Calculated properties

HSE06@PBE predicts that Li2ZrN2 (P-3m1) (-1% uniaxial strain along [11-20]) has a calculated band gap of 2.86 eV.
GGA-PBE predicts that rocksalt ScSb (Fm-3m, cubic) (-1% biaxial strain in the (110) plane) has a volume of 25.1 Å³/atom. As measured, unstrained ScSb (Fm-3m) has a volume of 25.14 Å³/atom (diffraction).
r²SCAN+rVV10 predicts that LaI3 (R-3, rhombohedral) has a density of 4.55 g/cm³ and a cohesive energy of 3.85 eV/atom. In experiments on LaI3 (Cmcm), the density is 5.63 g/cm³ and the cohesive energy is 3.67 eV per atom (heats of formation).
r²SCAN+rVV10 gives (H2O2)(Br2) (P2_1/c, monoclinic) a density of 3.34 g/cm³, an energy above competing phases of 230 meV/atom and a cohesive energy of 2.54 eV/atom.